r²SCAN with HSE06 band edges run on monoclinic CaMg3GeN4 (space group Cm, monoclinic), point defect Sb(Ge), in equilibrium with the phases into which the crystal would decompose finished: formation energy with the Fermi level at midgap = 2.15 eV
r²SCAN+rVV10 run on ZnO2H2(010)/HfSe2(0001) interface finished: interface separation energy = 0.30 J m⁻², shortest nearest-neighbor distance across the interface = 2.66 angstrom, interface dipole potential = 0.68 eV
r²SCAN+rVV10 run on PtSb(10-11)/Li2Te(111) interface finished: shortest nearest-neighbor distance across the interface = 2.61 angstrom, interface dipole potential = 1.57 eV
PBEsol ΔSCF, scaled to measurement run on cubic gadolinium scandium oxide Gd3Sc5O12 (space group Ia-3d, cubic) finished: estimated position of the lowest-energy 4f–5d absorption of trivalent cerium = 2.94 eV
r²SCAN+rVV10 run on orthorhombic strontium scandium aluminum selenide Sr2ScAlSe5 (space group Cmc21, orthorhombic) finished: average QTAIM atomic volume of Sr = 19.1 Å³, average QTAIM atomic volume of Sc = 10.9 Å³, average QTAIM atomic volume of Al = 6.1 Å³, average QTAIM atomic volume of Se = 35.0 Å³
HSE06 run on monoclinic Ba2BiV2O7(PO4) (space group P21/c, monoclinic) finished: computed smallest valence-to-conduction band separation at the same k-point = 4.55 eV, computed E_g (with SOC) = 4.26 eV, computed lowest direct bandgap including spin-orbit interaction = 4.26 eV
PET-OMAD-S+D3(BJ) (machine-learned potential) run on trigonal AlPGeS (space group P3m1, trigonal) finished: K_0 = 53 GPa
LDA run on K2NaSbCl6 (space group R3), neutral Sb-on-Cl antisite (site 1 of 2), 30-atom cell, from the pure elements (remark: doubtful: it includes the strain energy of another functional's geometry) finished: formation enthalpy = 3.35 eV
r²SCAN+D4 run on h-MgO (space group P63/mmc), at 2 GPa finished: computed band-gap energy = 4.23 eV [experiment: MgO (Fm-3m) at ambient pressure: band gap = 7.8 eV (direct)]
HSE06 run on monoclinic strontium nickel scandium oxide Sr3NiScO6 (space group C2/c, monoclinic), (001) surface plane, terminated by half a layer of Ni over O, from the bulk band edges finished: conduction band minimum below the vacuum level = 3.23 eV
OFR2 run on Y2Pt4PbGa (space group P-3m1) finished: mean atomic volume = 19.6 A^3/atom
r2SCAN run on monoclinic Ba2Ca(BO3)2 (space group C2/m, monoclinic) finished: K_0 = 86 GPa
PBEsol run on orthorhombic In4PAsSb2 (space group Pmm2, orthorhombic), +1% biaxial strain in the (001) plane, other dimensions held finished: lowest zone-center optical phonon frequency (negative if imaginary) = 35.29 cm-1
HSE06 run on amorphous Al2SiO5, point defect Y(Al), mean over sites (remark: this method failed its lab check; a learned potential made the glass; HSE06 spreads holes too much in silica) finished: charge-state transition level (+/0) referenced to the VBM = 0.53 eV, charge-state transition level (+/0) under the CBM = 5.21 eV
PBEsol run on Au7Bi (space group Fm-3m), neutral Au-on-Bi antisite, 32-atom cell finished: N(E) within ~0.4 eV of E_F = 0.299 states/eV per atom
r²SCAN+rVV10 run on Ba2SnSe3F2 (space group Pnma) finished: ΔE_f = -2.43 eV/atom
r²SCAN shifted to the HSE06 gap run on BiMgIn2O6 (space group R3) finished: computed optical absorption onset relative to E_g = 0.39 eV, direct absorption onset at α = 10 μm⁻¹ = 1.21 eV, direct contribution to the absorption coefficient at 589 nm = 0.00 per μm, limiting efficiency of a 0.5-micrometre-thick solar cell based on the direct absorption spectrum = 12.2 %
r2SCAN run on Pt7CuGe2 (space group I4/mmm) finished: ε_1 at 633 nm = -5.8, ε_2 at 633 nm = 21
r2SCAN run on hexagonal ScRh6SiAs3 (space group P-6m2, hexagonal) finished: mean atoms-in-molecules (AIM) charge on Sc = 1.68 e, mean atoms-in-molecules (AIM) charge on Rh = -0.35 e, mean atoms-in-molecules (AIM) charge on Si = 0.82 e, mean atoms-in-molecules (AIM) charge on As = -0.14 e
r²SCAN+U run on tetragonal aluminum vanadium oxide AlV2O4 (space group I41/amd, tetragonal) finished: magnitude of the V quadrupole coupling constant = 5.52 MHz, highest V NQR frequency = 1.14 MHz, zz component of the O electric-field-gradient tensor in its principal axis system = 3.15 ×10²¹ V/m², asymmetry parameter of the electric field gradient at O = 0.24, magnitude of the O quadrupole coupling constant = 1.95 MHz, highest O NQR frequency = 0.579 MHz
r²SCAN with HSE06 band edges run on Ruddlesden-Popper Sr2HfO4 (space group I4/mmm), La on Sr's site (remark: further charges may be stable; The perfect crystal gains by a distortion that a defect or a carrier set off in another calculation, so it is probably unstable at 0 K, and these numbers are for the undistorted form) finished: number of unpaired electrons (q = +1) = 0.00, number of unpaired electrons (q = 0) = 1
WC run on α-Sn, +0.8% uniaxial strain along [001] finished: computed band-gap energy = 0.00 eV [experiment: unstrained Sn (α (gray tin), Fd-3m): band gap = 0.0 eV (zero-gap)]
r2SCAN run on orthorhombic intermetallic Ca3RhAu2 (space group Pnma, orthorhombic) finished: ΔE_f = -0.67 eV/atom
HSE06 run on triclinic Pb2HgO2(SO4) (space group P-1, triclinic) finished: computed band-gap energy = 3.81 eV